## CdH7C3NO6 (Pna21, 72 atoms per cell, 100 K, diffraction)
Experimental results
unit cell volume: 720.9 Å³, or 10.01 Å³ per atom

## AuMgSn (filled zinc blende type, F-43m, Z = 4)
Experimental results
unit cell volume: 263.4 Å³, or 21.95 Å³ per atom

## TbS (NaCl type, Fm-3m, 8 atoms per cell)
Experimental results
unit cell volume: 167.8 Å³, or 20.98 Å³ per atom

## Ni2MnSb (L2_1 (Heusler), Fm-3m, Z = 4)
Experimental results
unit cell volume: 214.4 Å³, or 13.40 Å³ per atom